Calculated properties

[HSE06 hybrid DFT] Zr3Al3N (Fd-3m): theoretical energy gap = 0.0 eV
[r2SCAN+U shifted to the HSE06 gap] Ti9O17 (P-1): theoretical optical absorption onset relative to E_g = 0.03 eV, threshold energy for direct absorption of 10 per micrometer = 1.57 eV, direct optical absorption coefficient α at λ = 589 nm = 8.8 per μm, ideal PCE at 0.5 μm absorber thickness (direct transitions only) = 31.0 %
[r2SCAN meta-GGA] AgHgI (Pm): non-SOC r2SCAN band gap = 0.83 eV
[r2SCAN+rVV10 with HSE06 band edges] CdSnAsP (I212121), P-on-As antisite (PAs), in the growth limit that most favours this defect: formation energy with the Fermi level at midgap = 0.01 eV
[r2SCAN with HSE06 band edges] cubic indium nitride, P dopant on a N site (PN), chemical potentials set by the host's decomposition products: formation energy with the Fermi level at midgap = 2.06 eV
[Boltzmann equation in the hybrid HSE06] brownmillerite Sr2In2O5: proportion of lattice thermal conductivity due to interband phonon tunnelling at room temperature (Boltzmann transport, HSE06) = 21.03 %, κ_L anisotropy (max/min) at room temperature from the HSE06 phonon BTE = 1.13, smallest eigenvalue of κ_lat (HSE06, phonon BTE, T = 300 K) = 2.16 W/m-K, average phonon linewidth-to-frequency ratio at room temperature from the Boltzmann transport equation with HSE06 = 4.37 %, κ_l,avg (HSE06, T = 300 K) = 2.3 W/m-K
[r2SCAN+rVV10 shifted to the HSE06 gap] Fr2AgAs (Cmcm): static refractive index n(0) = 2.70, high-frequency relative permittivity = 7.28, 589 nm refractive index = 3.45, long-wavelength birefringence = 0.262, Δn at 589 nm = 0.792, threshold energy for direct absorption of 1 per micrometer = 1.75 eV
[r2SCAN meta-GGA] La2NdTe3 (P-62m) (remark: 4f moments left out): largest site-resolved magnetic moment = 0.33 μB, magnetization = 0.15 T, unsigned degree of spin polarisation at E_F = 11 %, energy by which FM order is favored over the best competing order = 7 meV per magnetic atom
[r2SCAN meta-GGA] Cu3SiSe4 (I-42m): density of states at the Fermi energy = 0.69 per eV per atom
[r2SCAN meta-GGA] Ni5Cu2SiB2 (P4/mbm): ħω_p (intraband, unscreened) = 3.59 eV, minimum unscreened plasma energy over polarizations = 2.82 eV, ħω of the lowest plasmon = 16.31 eV, LSPR quality factor −ε′/ε″ (λ = 633 nm) = 0.62, solar absorptance of an opaque sample = 38 %, visible transmittance T_vis at a film thickness of 10 nm = 32 %
[MACE-MPA-0 (machine-learned potential)] EuLaPt2Zn2 (P-3m1): lowest zone-center optical phonon frequency (negative if imaginary) = 56.64 cm-1
[DFT-LDA] CaAg (Pm-3m): volume = 23 Å³/atom [measured: CaAg (Cmcm): volume 27.22 Å³/atom (diffraction)]
[HSE06 hybrid DFT] ordered Ag2Te0.5Se2.5 (I4/m): theoretical energy gap = 0.0 eV
[r2SCAN meta-GGA] Li2PdH5 (Cmcm): first-neighbor distance r(Pd–H) = 1.62 Å, first-neighbor distance r(Li–H) = 1.90 Å
[DFT (PBEsol)] PbSnZnSe3 (P21/m): volume = 27 Å³/atom
[r2SCAN meta-GGA] LaBN2 (P-1), (1-10) surface plane, outermost layer a half-occupied layer of N, subsurface B: Δz of surface N (positive away from the slab center) = -0.39 Å
[r2SCAN meta-GGA] Zr2IrGe2 (C2/m): ω_p = 3.17 eV, root-mean-square Fermi velocity = 3.70 ×10⁵ m/s, figure of merit ρ_0λ = 20.2 ×10⁻¹⁶ Ω m², minimum plasma energy ħω_p = 2.38 eV, maximum plasma energy ħω_p = 3.55 eV, ρλ along the most favorable axis = 15.4 ×10⁻¹⁶ Ω m²
[rVV10] uzonite (tetraarsenic pentasulfide): lowest zone-center optical phonon frequency (negative if imaginary) = 30.84 cm-1
[GW (G0W0@r2SCAN)] In3AsSe3 (Cm): theoretical lowest direct bandgap = 1.12 eV, QP renormalization factor Z_VBM = 0.74, CBM quasiparticle weight Z = 0.79, bandgap calculated with spin–orbit coupling (SOC) = 1.11 eV, theoretical minimum direct band gap with spin-orbit coupling = 1.11 eV
[r2SCAN meta-GGA] Mg4PdSn3 (P4/mmm): spectral width of the indefinite-permittivity range = 0.00 eV, mean imaginary part of the interband dielectric function from 800 to 2500 nm = 49
[r2SCAN meta-GGA] strontium thioaluminate (Cccm), 600 K: size of cubic forces relative to harmonic forces in per cent for classical thermal motion = 23, percentage contribution of four-phonon processes to the scattering of heat-carrying phonons = 15, coherence contribution to lattice thermal conductivity in percent = 10
[r2SCAN+rVV10] Ca2BiAs (P4/mmm): Re ε_r at 633 nm wavelength = -1.0, Im(ε) at 633 nm = 1.8
[r2SCAN+rVV10] C6H16Br2GeP2 (C2/c): hull distance = 23 meV/atom, atomisation energy per atom = 3.88 eV per atom, mass density = 2.12 g/cm^3
[r2SCAN+rVV10] α-arsenic telluride, (201) surface plane, outermost layer Te, subsurface Te and As, from the bulk band edges: surface ionization potential (IP) = 4.9 eV